{"compound": "TiFeGa2", "space_group": "P4/mmm", "method": "r²SCAN", "magnetic moment per atom [Bohr magnetons per atom]": 0.00}
{"compound": "La4Mo2O11", "space_group": "P4_2/n", "method": "r2SCAN+U", "second-order elastic constant C16 [GPa]": 6.2}
{"compound": "TaPtSe2Te2", "space_group": "Pm", "method": "LDA", "remark": "doubtful: the average over energy may be far from the value at the Fermi level itself, and can even change the other way", "near-Fermi-level density of states (DOS, window half-width ≈ 0.2 eV) [states/eV per atom]": 0.566}
{"compound": "Pd12Cu3Ag", "space_group": "P4/mmm", "method": "r²SCAN", "electron occupation of the 4d subshell per palladium atom": 9.3, "barycentre of the filled part of the Pd 4d band referenced to the Fermi energy [eV]": -2.57, "electron occupation of the 3d subshell per copper atom": 9.8, "barycentre of the filled part of the Cu 3d band referenced to the Fermi energy [eV]": -2.02, "electron occupation of the 4d subshell per silver atom": 9.8, "barycentre of the filled part of the Ag 4d band referenced to the Fermi energy [eV]": -4.33}
{"compound": "TlCr(SeO4)2", "space_group": "P-3", "method": "HSE", "computed minimum direct band gap [eV]": 4.66, "computed Eg (with SOC) [eV]": 4.61}
{"compound": "C18H14O2S2", "space_group": "P-1", "method": "r2SCAN+rVV10", "electron occupation of the 3p subshell per sulfur atom": 3.8, "occupied S 3p band center relative to the valence band maximum [eV]": -4.31}
{"compound": "LiBi4Nb3O14", "space_group": "C2/c", "method": "r²SCAN", "conduction-band density-of-states effective mass [m₀]": 4.6, "effective DOS Nc (T = 300 K) [cm⁻³]": 2.4e+20, "spacing of the two lowest CBs [eV]": 0.00, "effective mass of holes [m₀]": 2.1, "mdh* [m₀]": 2.9, "effective density of states for holes at room temperature [cm⁻³]": 1.3e+20}
{"compound": "SiO2 (silica)", "space_group": "R-3", "method": "r²SCAN", "mh* (ab plane) [m₀]": 7.5, "hole mass parallel to the c-axis [m₀]": 12}
{"compound": "Y3BiSe6", "space_group": "P21/m", "system": "Se vacancy, site 2e at 0.38 0.25 0.53, in the growth that favours it most", "method": "r2SCAN+rVV10 with HSE06 band edges", "remark": "further charges may be stable", "midgap formation energy [eV]": 1.29}
{"compound": "Cs3SbO3", "space_group": "P2_13", "method": "r2SCAN+rVV10", "volume [Å³ per atom]": 26.7, "measured": "volume = 27.24 Å³/atom (293 K, diffraction)"}
{"compound": "CdZn2S2Se", "space_group": "C222", "system": "+1% biaxial strain in the (001) plane", "method": "HSE", "computed energy gap [eV]": 1.78}
{"compound": "Ti4GeN3", "space_group": "P6_3/mmc", "method": "r²SCAN", "electron-phonon coupling strength": 0.55, "proportion of the total e-ph coupling strength λ carried by the three lowest-lying branches [%]": 10, "superconducting critical temperature Tc [K]": 3.7, "anisotropic Tc [K]": 3.9, "superconducting transition temperature from the McMillan formula [K]": 4.2, "Tc (Allen-Dynes) [K]": 4.3}
{"compound": "Pb3P2O8", "space_group": "C2/m", "method": "HSE", "computed direct band gap [eV]": 4.833}
{"compound": "Cu2HgSiSe2S2", "space_group": "Fmm2", "system": "missing Si atom", "method": "r2SCAN with HSE06 band edges", "number of singly occupied orbitals in the +2 charge state": 0.00, "number of singly occupied orbitals in the 0 charge state": 0.00, "number of singly occupied orbitals in the -1 charge state": 1, "number of singly occupied orbitals in the -2 charge state": 0.00, "number of singly occupied orbitals in the -4 charge state": 0.00}
{"compound": "Ga5N3As2", "space_group": "R3m", "system": "-2% biaxial strain in the (10-10) plane", "method": "GGA-PBEsol", "remark": "without LO-TO splitting", "maximum zone-center phonon frequency (no LO-TO splitting) [cm-1]": 648}
{"compound": "double perovskite Sr2ZnMoO6", "space_group": "I4/m", "method": "r²SCAN", "mh* (ab plane) [m₀]": 0.91, "hole mass parallel to the c-axis [m₀]": 1.6}
{"compound": "Na2FeO3", "space_group": "P-1", "method": "r2SCAN+SOC", "magnetic anisotropy constant K [MJ/m³]": 2.15, "magnetocrystalline anisotropy (MCA) [meV per magnetic atom]": 0.87}
{"compound": "Tl2LaNpS4", "space_group": "P2/m", "method": "r2SCAN+rVV10", "splitting between the top valence band and the next same-spin band [eV]": 0.36}
{"compound": "H2S (hydrogen sulfide)", "space_group": "Pbcm", "method": "r2SCAN+rVV10", "convex hull distance ΔE_hull [meV/atom]": 0.0, "cohesive energy per atom [eV atom⁻¹]": 2.76, "density [g/cm³]": 1.34, "measured": "H2S (phase not stated): density = 1.217 g/cm³ (78 K)"}
{"compound": "HgGeSb2", "space_group": "I-42d", "method": "r²SCAN", "formation energy [eV atom⁻¹]": 0.07}
{"compound": "TlPuVCl6", "space_group": "P-31c", "method": "HSE", "max abs(m) in Pu atomic spheres [μ_B]": 4.72, "max abs(m) in V atomic spheres [μ_B]": 2.50}
{"compound": "Mg5Pt3", "space_group": "C2/m", "method": "r²SCAN", "unscreened free-carrier plasma energy ħω_p [eV]": 4.60, "smallest eigenvalue of the unscreened plasma frequency tensor [eV]": 4.42, "lowest bulk plasmon energy [eV]": 8.93, "plasmonic quality factor −ε1/ε2 at 633 nm": 0.90, "solar absorptance of an opaque sample [%]": 30, "luminous transmittance of a 10 nm thick film [%]": 35}
{"compound": "TiRuTe", "space_group": "F-43m", "method": "r²SCAN", "remark": "signs depend on the cell's orientation", "second-order non-linear optical coefficient d14 [pm/V]": -32.1}
{"compound": "ScFeAl", "space_group": "Cmcm", "method": "r²SCAN", "density [g/cm³]": 4.37, "energy relative to competing phases [meV/atom]": 0, "cohesive energy per atom [eV atom⁻¹]": 4.47, "total DOS at the Fermi energy [per eV per atom]": 0.58}
{"compound": "Pb2Ti3O8", "space_group": "C2/m", "system": "+1% biaxial strain in the (010) plane", "method": "SevenNet-l3i5 (machine-learned potential)", "volume [Å³ per atom]": 14.4}
{"compound": "SrZn2WN4", "space_group": "I-42m", "method": "r²SCAN", "ordinary index of refraction no (E ⊥ c)": 2.536, "refractive index for light polarized along the c axis": 2.587}
{"compound": "InO2H", "space_group": "Pnnm", "method": "r²SCAN", "remark": "has imaginary modes", "frequency of the most unstable phonon mode [cm-1]": -807, "upper limit of the phonon spectrum [cm-1]": 1493, "frequency of the highest longitudinal optical (LO) mode at the Γ point [cm-1]": 1493}
{"compound": "Ti5FeRu4", "space_group": "P4/mmm", "method": "r²SCAN", "largest sphere-integrated spin magnetic moment [μ_B]": 1.36}
{"compound": "Fm-3m CoSi2(110) on Pnma Sr2Si(100)", "method": "r2SCAN+rVV10", "remark": "this method failed a lab check: work of separation", "ideal work of separation [J m⁻²]": 1.45}
{"compound": "Ba2PbB6O12", "space_group": "R-3c", "method": "r²SCAN", "Froehlich coupling parameter of the electron polaron": 5.94, "valence-band Fröhlich constant": 7.53, "average ħω_LO [meV]": 43}
{"compound": "thortveitite-type erbium disilicate", "method": "r²SCAN", "hole effective mass along [10−1] [m₀]": 1.8, "mh* at 20° from [101] [m₀]": 5.6, "hole effective mass along b [m₀]": 5.8}
{"compound": "CuIn3P2S2", "space_group": "P-4m2", "method": "HSE06+SOC", "Seebeck coefficient S (undoped, DOS scattering, 600 K) [μV/K]": -817, "Seebeck coefficient S (undoped, DOS scattering, 900 K) [μV/K]": -527}